DFT results

With r2SCAN, we obtain for the (11-3) surface of Sr3CaTi4O12 [C2] a surface energy of 1.2 J m⁻².

With r2SCAN, we obtain for Pd2Au5Zn5 [C2/m] a palladium electric field gradient (V_zz) of 3.68 ×10²¹ V/m², a quadrupole asymmetry parameter for palladium of 0.08, a magnitude of C_Q(Pd) of 58.7 MHz and a highest nuclear quadrupole resonance frequency of palladium of 17.6 MHz.

Calculations on La3Mg [I4/mmm] with r2SCAN yield a R at λ = 450 nm of 68 %, a R at λ = 550 nm of 71 %, a R at λ = 633 nm of 72 % and a R at λ = 650 nm of 72 %.

With r2SCAN+rVV10, we obtain for Ba4PdSe3 [Pm-3m] a crystal density of 5.22 g/cc and an E_coh of 4.56 eV atom⁻¹.

Calculations on Mn3Fe2Co2 [Fmmm] (+2.4% uniaxial strain along [001]) with PBEsol yield a near-Fermi-level density of states (DOS, window half-width ≈ 0.2 eV) of 1.550 states/eV per atom, a spin polarization around the Fermi energy of 10.51 %, a maximum local spin moment of 2.270 μ_B, a strain energy per atom of 5.669 meV/atom and a σ (uniaxial, tension positive) of 7.317 GPa.

With r2SCAN+rVV10, we obtain for KCdAs [P4/nmm] (at 300 K) a lattice thermal conductivity along the a axis within a single 100 nm grain of 1.8 W m-1 K-1, an intragranular κ_lat along the b axis (grain size 100 nm) of 1.8 W m-1 K-1 and a κ_L along c in a single 100 nm grain of 0.83 W m-1 K-1.

Calculations on Ba2FeO4 [P21/c] with r2SCAN+U yield a high-frequency edge of the phonon DOS of 729 1/cm, a highest zone-center longitudinal optical phonon frequency of 724 1/cm, an arithmetic mean of the phonon frequencies of 269 1/cm, a Debye temperature from the mean phonon frequency of 516 K, a width of the largest phonon bandgap of 194 1/cm and a ZPE of 50.0 meV/atom.

Calculations on K3(S2O7)(HSO4) [P21/c] with r2SCAN shifted to the HSE06 gap yield a lowest photon energy with direct absorption coefficient α_dir ≥ 1 μm⁻¹ of 8.57 eV, a calculated onset energy in excess of the band gap E_g of 1.25 eV, a lowest photon energy with direct absorption coefficient α_dir ≥ 10 μm⁻¹ of 9.32 eV, an α at 589 nm (direct transitions only) of 0.00 per μm and a η_max of an ideal 0.5 μm thick solar cell (direct transitions only) of 0.0 %.

Calculations on GeSbSe [P-3m1] with r2SCAN+rVV10 yield a mean atomic volume of 28 Å3/atom.

Calculations on Nb5W [Cmmm] with r2SCAN yield an E_f of 0.0 eV atom⁻¹.

Calculations on Cd4TeSe3 [P-43m] with HSE06+D3 yield a bulk modulus K at the HSE06 level of 54 GPa, a HSE06 shear modulus G of 15 GPa, a HSE06 Young's modulus of 41 GPa, a K/G of 3.66 and a minimum single-crystal shear modulus G_min of 8.3 GPa.

Calculations on Sc4IrCoPd2 [R-3m] with MACE-MPA-0 (machine-learned potential) yield a softest optical mode frequency at q = 0 (negative if unstable) of 83.55 1/cm.

With r2SCAN, we obtain for ScIrZn2 [I4/mmm] an E_f of -0.6 eV atom⁻¹.

Calculations on CrMnAs2 [P-3m1] with r2SCAN yield a Cr 3d contribution to N(E_F) in states per eV per Cr atom of 0.37, a Mn 3d contribution to N(E_F) in states per eV per Mn atom of 0.31, an As 4s contribution to N(E_F) in states per eV per As atom of 0.040 and an As 4p contribution to N(E_F) in states per eV per As atom of 0.28.

Calculations on YTe5 [Cmcm] with r2SCAN+rVV10 yield an Y 4d contribution to N(E_F) in states per eV per Y atom of 0.16, a Te 5s contribution to N(E_F) in states per eV per Te atom of 0.008 and a Te 5p contribution to N(E_F) in states per eV per Te atom of 0.29.

Calculations on Hf2TiSi2 [P4/mbm] with r2SCAN yield a mean atomic volume of 17 Å3/atom.

Calculations on MgCu2GeTe4 [I-42m] (+4.5% biaxial strain in the (001) plane) with B1WC yield a calculated energy gap of 0.7 eV.

With r2SCAN, we obtain for PrY3S6 [P21/m] (at 600 K) a lattice thermal conductivity along the a axis within a single 100 nm grain of 1.1 W m-1 K-1, an intragranular κ_lat along the b axis (grain size 100 nm) of 2.0 W m-1 K-1 and a κ_L along c in a single 100 nm grain of 1.4 W m-1 K-1.

Calculations on GaAl2N3 [P-3m1] (-1% uniaxial strain along [11-20]) with HSE06 yield a calculated smallest direct gap of 5.575 eV. As measured, GaAl2N3 (alloy, P63mc) has a band gap of 4.87 eV (film, optical transmittance and reflectance).

With PBEsol, we obtain for Cr2FeAl [Pmmm] (remark: doubtful) a cell parameter a of 2.895 angstrom, a unit cell dimension b of 3.873 angstrom, a unit-cell parameter c of 4.104 angstrom, a crystal density of 6.742 g/cc, an average nearest-neighbour interatomic distance of 2.418 angstrom and a mean nearest-neighbour (NN) distance of chromium for a coordination number of 14 of 2.628 angstrom.

With r2SCAN, we obtain for sinoite (disilicon dinitride oxide) (at 300 K) a median MFP of heat-carrying phonons of 220 nm, a median velocity of the phonons responsible for heat conduction of 5.4 km/s and a median τ of heat-carrying phonons of 37 ps.

With r2SCAN, we obtain for K6CoS4 [P63mc] a magnetic moment of 0.0 μB per atom.

With r2SCAN, we obtain for Al-site Y complexed with Al-site Zn in aluminium nitride a (1+/0) level relative to the valence band maximum of -0.16 eV and a (0/1-) level relative to the valence band maximum of 0.75 eV.

Calculations on Sr8ZnGa2 [C2/m] with r2SCAN yield an elastic constant C46 of 0.9 GPa.